Computed values

compound  space group  case  theory  remark  result  observed
Zn2ScAl3O8  R-3m, #166  -  DFT (PBEsol)  -  orientationally averaged effective hole mass (harmonic average) 1.318 m_e; modulus of rigidity (Hill average) 94.01 GPa; Young's modulus E in the Hill approximation 241.5 GPa; elastic modulus C11 320.2 GPa; elastic modulus C12 115.2 GPa  -
barium monoferrite (BaFe2S4)  I4/m  +0.8% biaxial strain in the (001) plane  r2SCAN+rVV10  -  orientationally averaged effective hole mass (harmonic average) 1.741 m_e; highest spin moment of any atom 3.249 Bohr magnetons  -
K7NaO4  P-43m  -  DFT (PBE)  -  orientationally averaged effective hole mass (harmonic average) 4.380 m_e; ω_max(Γ) of the simulation cell 303.1 cm-1  -
ordered In0.5Al0.5P  P-4m2, #115  in the GaAlP2 lattice  DFT (PBEsol)  -  orientationally averaged effective hole mass (harmonic average) 0.278 m_e  -
gallium phosphide  -  (001) biaxial strain, ε = -1.5%  DFT (PBE)  -  orientationally averaged effective hole mass (harmonic average) 0.218 m_e  unstrained GaP (cubic, F-43m): hole mass 0.6 m_e
rock-salt barium oxide  -  -  DFT (LDA)  -  orientationally averaged effective hole mass (harmonic average) 0.935 m_e; modulus of rigidity (Hill average) 40.69 GPa; Young's modulus E in the Hill approximation 105.5 GPa; elastic modulus C11 156.0 GPa; elastic modulus C12 51.32 GPa  shear modulus 36 GPa (298 K), C11 125.7 GPa (single crystal, 293 K, ultrasonic), C12 50 GPa (experimental value quoted from Madelung's handbook)
ordered Sn0.5Si0.5O2  P2_1, #4  (010) biaxial strain, ε = -0.5%  DFT (PBEsol)  -  orientationally averaged effective hole mass (harmonic average) 4.707 m_e; strain-induced change in total energy 0.267 meV atom⁻¹; average in-plane stress (σxx + σyy)/2 (tensile > 0) -0.228 GPa  -
ordered Mo0.5W0.5S0.5Se1.5  P3m1, #156  [0001] axis strained uniaxially by +1.5%  GLLB-SC  doubtful  orientationally averaged effective hole mass (harmonic average) 0.984 m_e  -
vacancy-ordered double perovskite cesium tin(IV) chloride  -  P = 6 GPa  GLLB-SC  doubtful  orientationally averaged effective hole mass (harmonic average) 1.206 m_e  -
zinc oxide  -  (0001) biaxial strain, ε = -1%  DFT (r2SCAN)  -  orientationally averaged effective hole mass (harmonic average) 0.567 m_e; strain-induced change in total energy 1.660 meV atom⁻¹; average in-plane stress (σxx + σyy)/2 (tensile > 0) -2.159 GPa  unstrained ZnO (wurtzite, P63mc): hole mass 0.59 m_e
rock-salt magnesium selenide  Fm-3m, #225  [110] axis strained uniaxially by +3%  DFT (PBE)  -  orientationally averaged effective hole mass (harmonic average) 0.339 m_e; strain-induced change in total energy 6.099 meV atom⁻¹; uniaxial normal stress (compression negative) 2.974 GPa  -
tetragonal stannous fluoride  -  [001] axis strained uniaxially by +4.5%  DFT (LDA)  -  orientationally averaged effective hole mass (harmonic average) 1.848 m_e  -
beta-silicon carbide  -  (001) biaxial strain, ε = -2.4%  PBEsol+D3(BJ)  doubtful  orientationally averaged effective hole mass (harmonic average) 0.508 m_e  unstrained SiC (3C, F-43m): hole mass 0.45 m_e
AlBN2  P3m1, #156  [1-100] axis strained uniaxially by -1.5%  DFT (PBEsol)  -  orientationally averaged effective hole mass (harmonic average) 0.848 m_e; modulus of rigidity (Hill average) 146.2 GPa; Young's modulus E in the Hill approximation 369.3 GPa; strain-induced change in total energy 2.225 meV atom⁻¹; uniaxial normal stress (compression negative) -5.816 GPa  -
KScTi2O6  Fm-3m  -  mBJ  doubtful  orientationally averaged effective hole mass (harmonic average) 1.144 m_e  -
GeZn2O3  P3m1, #156  -  DFT (PBE)  -  orientationally averaged effective hole mass (harmonic average) 2.307 m_e  -